DFT results

With r²SCAN+rVV10, we obtain for Ba2ZnSnSe5 in Cmc21 an average volume per atom of 28.4 A^3/atom.
Calculations on Ti5Si2C3 MAX phase with DFT-PBEsol yield a calculated density of 4.55 g/cm³, a formation energy with respect to competing phases of 5 meV atom⁻¹ and a total DOS at the Fermi energy of 0.29 per eV per atom.
With DFT-r2SCAN, we obtain for Ca2PdZn4Ga3 in P-4m2, No. 115 a plasma frequency ω_p of 5.22 eV, a root mean square (RMS) electron velocity on the Fermi surface of 7.43 ×10⁵ m/s, a product of electrical resistivity ρ and carrier mean free path λ of 14.2 ×10⁻¹⁶ Ω m², an ω_p,min of 4.02 eV, a ħω_p (max) of 5.73 eV and a product of bulk resistivity and mean free path (ρ_0λ) along the optimal axis of 11.7 ×10⁻¹⁶ Ω m².
Experiment gives AgGaSe2 (I-42d) a band gap of 1.85 eV (chalcopyrite) and a band gap of 1.83 eV. With QSGW with the vertex, we obtain for chalcopyrite AGSe a bandgap E_g (QSGW + vertex) of 1.79 eV and a minimum vertical gap E_g,dir at the vertex-corrected QSGW level of 1.79 eV.
With DFT-r2SCAN, we obtain for La12Ni6In in Im-3, No. 204 a V_zz(La) of -5.77 ×10²¹ V/m², a La-site field-gradient asymmetry parameter of 0.67, an unsigned quadrupole coupling constant (QCC) of La of 28.8 MHz, a La NQR frequency ν_NQR (highest line) of 5.87 MHz, a V_zz(Ni) of 6.91 ×10²¹ V/m² and a Ni-site field-gradient asymmetry parameter of 0.54.
With DFT-r2SCAN, we obtain for Ca3N26 in P-1 an average volume per atom of 18.3 A^3/atom.
Calculations on C4H6O2N2 in Pc, No. 7 with r²SCAN+rVV10 yield a VB1–VB2 splitting of 0.02 eV.
Calculations on CrVO4 in Cc with r²SCAN+U yield a calculated Kane energy at the minimum direct band gap of 0.05 eV, a calculated absorption onset relative to the band gap of 0.23 eV, a birefringence at 589 nm of 0.537 and a n at 589 nm of 2.94.
With r²SCAN+rVV10, we obtain for CaY2Sb2 in P4/mbm, No. 127 a bare conduction-electron plasma energy E_p of 1.52 eV, a minimum Drude plasma frequency over polarization directions of 1.27 eV, a lowest plasmon energy of 14.24 eV, a solar energy absorption of an opaque layer of 58 %, a daylight transmission at 10 nm thickness of 39 % and a hyperbolic window width of 0.00 eV.
Calculations on strontium metaniobate (SrNb2O6) in Pbam, No. 55 with DFT-PBEsol (remark: doubtful) yield a hole conductivity effective mass (directional harmonic mean) of 1.635 m_0.
With r²SCAN+SOC, we obtain for Ba3B2Se6 in C2/m, No. 12 a magnitude of the valence-band spin splitting of 0.00 meV, a valence-band spin-splitting coefficient α of 0.00 eV Å, a magnitude of the conduction-band spin splitting of 0.00 meV and a coefficient α of the linear-in-k spin splitting in the conduction band of 0.00 eV Å.
Calculations on ScAs(100)/ZnO(10-10), coincidence cell 2 with r²SCAN+rVV10 (remark: this method failed a lab check: work of separation) yield a work of separation per unit area of 1.23 J/m^2.
With DFT-r2SCAN, we obtain for Mn4GaGe in P-6m2, No. 187 an E_f of -0.17 eV atom⁻¹.
Calculations on Sr2CoRh2 in Immm, No. 71 with DFT-r2SCAN yield a plasma frequency ω_p of 2.39 eV, a root mean square (RMS) electron velocity on the Fermi surface of 2.87 ×10⁵ m/s, a product of electrical resistivity ρ and carrier mean free path λ of 30.0 ×10⁻¹⁶ Ω m², an ω_p,min of 1.58 eV, a ħω_p (max) of 3.27 eV and a product of bulk resistivity and mean free path (ρ_0λ) along the optimal axis of 17.5 ×10⁻¹⁶ Ω m².
With r²SCAN with HSE06 band edges, we obtain for PtCoO2 deposited on GaN(000-1) (remark: this method failed its lab check) an electron Schottky barrier of 1.48 eV and a hole Schottky barrier of 1.67 eV.
Calculations on RbFeNbS3 in P21/m, No. 11 with DFT-r2SCAN yield a calculated min. direct gap of 0.46 eV.